Compound  Space group  Case  observed  Functional  Remark  Result
BaSi4O9  P321  interstitial Si  -  r²SCAN with HSE06 band edges  -  ZPL energy for hole capture by the +3 charge state 3.84 eV; relaxation energy for hole capture in charge state +3 2.57 eV; average phonon energy for hole capture in charge state +3 62 meV; lower limit of the Huang-Rhys parameter for hole capture at q = +3 41.7; vertical emission energy for radiative hole capture by the +3 state 1.27 eV
β-acetonitrile (ethanenitrile)  -  -  -  HSE06+D3  -  calculated direct band gap 8.418 eV
IrMo  #166  -  -  RPA@r²SCAN  -  E − E(Pmma) 224.4 meV/atom
HfBa2P2N6  #166  -  -  r²SCAN  -  E_form -1.20 eV per atom
Y3O8Se2Cl  #62  T = 600 K  -  r²SCAN  -  frequency below which phonons contribute 50% of κL 53 cm-1; frequency below which phonons contribute 90% of κL 348 cm-1
Al2Au7Mg  #139  -  -  r²SCAN  -  elastic stiffness C11 161 GPa; elastic stiffness C12 86.9 GPa; elastic stiffness C13 107 GPa; elastic stiffness C33 171 GPa; elastic stiffness C44 37.7 GPa; elastic stiffness C66 12.7 GPa
Al2CS  I-42d  C on Al's site, in the growth that favours it most  -  r²SCAN with HSE06 band edges  further charges may be stable  formation energy with the Fermi level at midgap 3.01 eV
scheelite-type lead molybdenum oxide  -  -  thermal conductivity 1.5 W/(m K) (same along a and c), thermal conductivity 1.5 W/(m K) (scheelite, single crystal, 298 K), thermal conductivity 1.5 W/(m K) (along c)  r²SCAN  -  frequency of the lowest Γ-point optical mode (negative values denote imaginary frequencies) 60.33 cm-1; Tr(κL)/3 at 300 K 1.306 W/m·K; lattice thermal conductivity κ⊥ (normal to c) at 300 K 1.381 W/m·K; c-axis component of the lattice thermal conductivity tensor at 300 K 1.155 W/m·K; Tr(κL)/3 at 300 K with zero isotopic mass variance 1.310 W/m·K
KH3PO3F  #14  -  -  r²SCAN  -  conduction-band Fröhlich electron–phonon coupling constant 7.39; hole Fröhlich parameter αh 15.9; averaged LO-phonon energy ELO 57 meV
Na4LiC2N7  #139  -  -  r²SCAN  -  ε_inf 2.78; min. optical phonon freq. 106 cm-1; highest optical phonon frequency for q → 0 including the nonanalytic term 2209 cm-1; 1/ε∞ − 1/ε_0 0.265
MoTa7  #139  under biaxial strain of +0.5% in the (001) plane  -  GGA-PBEsol  -  electronic density of states near the Fermi level (within about 0.2 eV) 1.186 states/eV per atom; total energy per atom referenced to zero strain 0.830 meV/atom; average in-plane stress (tensile positive) 1.400 GPa
InCa5  #12  -  -  HSE  -  frequency of the lowest Γ-point optical mode (negative values denote imaginary frequencies) 42.77 cm-1
tetragonal trilead tetraoxide  -  uniaxial strain ε = -2.4% along [110]  -  GGA-PBEsol  -  electron band mass 0.35 m_0
La5Ga2  Ibam  -  -  r²SCAN  -  lanthanum 5d density of states at the Fermi energy per eV per lanthanum atom 1.04; lanthanum 4f density of states at the Fermi energy per eV per lanthanum atom 0.11; gallium 4s density of states at the Fermi energy per eV per gallium atom 0.024; gallium 4p density of states at the Fermi energy per eV per gallium atom 0.36
SnCa8N2  #71  -  -  r²SCAN+rVV10  -  electron population outside the atomic regions per formula unit 1.91
CuRh4Sc3  #166  -  -  r²SCAN  -  unscreened plasma frequency 4.06 eV; Fermi velocity vF (rms) 4.80 ×10⁵ m/s; figure of merit ρ0λ 15.9 ×10⁻¹⁶ Ω m²; smallest intraband plasma frequency 3.88 eV; maximum Drude plasma frequency 4.14 eV; resistivity–mean free path product along the best axis 15.8 ×10⁻¹⁶ Ω m²
GePN3(100) surface  #4  -  -  r²SCAN  -  valence band maximum below the vacuum level 7.59 eV
VCuLi2O4  #31  -  -  r²SCAN+U  -  rigidity modulus 32 GPa; E 86 GPa
zirconium silicon sulfide  #129  -  volume 16.86 Å³/atom (diffraction)  r²SCAN  -  atomic volume 17.1 Å3/atom
barium dioxide  #14  -  BaO2 (I4/mmm): refractive index 1.775 (at 589 nm, middle principal value)  HSE  -  ε_inf 3.16; refractive index n 1.78; double refraction 0.100; below-gap reflectance 0.078; electronic polarisability 5.29 Å³ per formula unit
Hf3CeO8  #1  hafnium monovacancy, Wyckoff position 1a (0.48, 0.51, 0.95)  -  r²SCAN with HSE06 band edges  -  unpaired-spin count for q = +4 0.00; unpaired-spin count for q = +2 0.00; unpaired-spin count for q = +1 1; unpaired-spin count for q = 0 0.00; unpaired-spin count for q = -1 1; unpaired-spin count for q = -2 0.00
KAsF4  C2  +1.5% biaxial strain in the (001) plane, other dimensions held  -  r²SCAN  -  static k value 6.3
V3KO7  #12  -  -  r²SCAN+U  -  closest V–O contact distance 1.61 Å; closest K–O contact distance 2.69 Å
Cu2PtLa2  #12  -  -  r²SCAN  -  optical dielectric constant (real part, 633 nm) -5.5; imaginary dielectric function ε2(633 nm) 12
VTiP  #59  -  -  GGA-PBEsol  -  bulk elastic modulus 195 GPa
Na3YPu2Te6  C2/m  -  -  r²SCAN+rVV10  -  n(Te 5p) per atom summed over filled states 4.7; centre of gravity of the occupied Te 5p states with respect to the top of the valence band -2.03 eV
Pd2RhSn  P4/mmm  -  -  r²SCAN  -  unscreened plasma frequency 4.37 eV; Fermi velocity vF (rms) 3.26 ×10⁵ m/s; figure of merit ρ0λ 9.54 ×10⁻¹⁶ Ω m²; smallest intraband plasma frequency 3.83 eV; maximum Drude plasma frequency 4.61 eV; resistivity–mean free path product along the best axis 9.07 ×10⁻¹⁶ Ω m²
CdGeO3 perovskite  Pnma  temperature: 300, bands: hse06, carriers: electrons, doping: 19  -  perturbation theory (r²SCAN)  -  optical dielectric constant (AMSET input) 4.6
SnZnLa  #194  -  -  HSE06 + SOC  -  S (undoped, τ ∝ 1/DOS, 900 K) -2 μV K⁻¹
Ga3O7P  #160  magnesium at the gallium position  -  r²SCAN with HSE06 band edges  further charges may be stable  emission bandwidth at 300 K for electron capture by a center of charge 0 0.75 eV
CdZnMg2O4  #12  in the Mg2ZnGeO4 lattice  -  r²SCAN  -  median optical transition energy E_med 9.484 eV
ML WSSe (S side down) on a NiAl(110) electrode  -  -  -  r²SCAN+rVV10  -  work per unit area to rigidly separate the interface 0.686 J/m^2; equilibrium interlayer distance deq 2.42 Å; contact work function 4.87 eV; vacuum-level shift ΔE_vac upon sheet adsorption -0.917 eV